When monoclinic ZnRb₂SeS in P2₁/m is calculated with r²SCAN+rVV10, the volume per atom is 32.3 Å^3/atom.

When monoclinic BiZnSr₂P in P2₁/m is calculated with r²SCAN+rVV10, the volume per atom is 30.6 Å^3/atom.

When trigonal PuMnBaO₆ in P3̄1c is calculated with r²SCAN+U, the volume per atom is 15.6 Å^3/atom.

We ran r²SCAN+rVV10 on monoclinic ordered Bi₂Te₀.₅S₂.₅ in C2/m and found that its volume per atom is 29.6 Å^3/atom.

When half-Heusler PtMgSb (-1% biaxial strain in the (110) plane) is calculated with PBEsol, the volume per atom is 20.4 Å^3/atom.

When Y2CO in C2/c is calculated with r2SCAN, the volume per atom is 15.3 Å^3/atom.

We ran r2SCAN on orthorhombic Co₅Sc₆ in Immm and found that its volume per atom is 16.6 Å^3/atom.

We ran r²SCAN+rVV10 on ZnTi₂N MAX phase and found that its volume per atom is 12.9 Å^3/atom.

We ran optPBE-vdW on orthorhombic Ni₃PdSi₄ in Amm2 (+2% biaxial strain in the (100) plane) and found that its volume per atom is 12.8 Å^3/atom.

We ran r2SCAN on Mn3SnGe2 in P6/mmm and found that its volume per atom is 17.1 Å^3/atom.

When rhombohedral Sn₇Co₃Mn₆ in R3̄m is calculated with r2SCAN, the volume per atom is 18.0 Å^3/atom.

When orthorhombic Y₂Se₃ in Fddd is calculated with r²SCAN+rVV10, the volume per atom is 28.6 Å^3/atom.

We ran PBEsol on cubic RhSb in P2₁3 and found that its volume per atom is 18.0 Å^3/atom. In experiments on RhSb (Pnma), the volume is 18.23 Å³/atom (diffraction).

When monoclinic Cd₃₁CmPTe₂₃S₈ in Cm is calculated with r²SCAN+rVV10, the volume per atom is 31.8 Å^3/atom.

We ran r2SCAN on orthorhombic Zn₅Au₄Sr₂ in Fmmm and found that its volume per atom is 20.7 Å^3/atom.

We ran r2SCAN on rhombohedral MnBaF₆ in R3̄m and found that its volume per atom is 13.8 Å^3/atom.

We ran HSE06 on YAsO3 in R3m and found that its volume per atom is 17.4 Å^3/atom.

When monoclinic IrNa₂O₃ in C2/m is calculated with r²SCAN+D3, the volume per atom is 11.1 Å^3/atom.

We ran r2SCAN on tetragonal Pt₉Fe₂Sc in P4/mmm and found that its volume per atom is 15.0 Å^3/atom.

When orthorhombic ordered Cd₀.₇₅Zn₀.₂₅Te in Amm2 (-1.5% uniaxial strain along [100]) is calculated with PBEsol, the volume per atom is 32.3 Å^3/atom.

We ran HSE06+D3(BJ) on triclinic PSe₂S₃F in P1 and found that its volume per atom is 23.5 Å^3/atom.

When TaWCo3 in Cc is calculated with PBEsol, the volume per atom is 12.6 Å^3/atom.

We ran PET-MAD-S 1.6 (machine-learned potential) on tetragonal Rh₄HfLa₂Si₃ in P4̄m2 and found that its volume per atom is 18.3 Å^3/atom.

We ran r²SCAN-L on Ga5As2Sb3 in R3m and found that its volume per atom is 26.7 Å^3/atom.

We ran r²SCAN+rVV10 on rhombohedral AlGa₂Y₂N₅ in R3̄m and found that its volume per atom is 11.2 Å^3/atom.

When orthorhombic SnY₄PTe₂ in Imma is calculated with HSE03, the volume per atom is 27.9 Å^3/atom.

When monoclinic Be₂InO₆P in C2/c is calculated with r2SCAN, the volume per atom is 11.2 Å^3/atom.

When monoclinic Er₂SmK₃O₆ in C2/m is calculated with r2SCAN, the volume per atom is 16.1 Å^3/atom.

We ran r2SCAN on monoclinic InNb₂ in P2₁/m and found that its volume per atom is 19.1 Å^3/atom.

When cubic Rh₂As in Fm3̄m is calculated with r2SCAN, the volume per atom is 15.4 Å^3/atom.

We ran PET-OMat-S (machine-learned potential) on trigonal In₃Cu₄Ni₄Pd in P3m1 (at 3 GPa) and found that its volume per atom is 13.7 Å^3/atom.

When tetragonal NbKCs₂Po₄ in I4̄2m is calculated with r²SCAN+rVV10, the volume per atom is 45.8 Å^3/atom.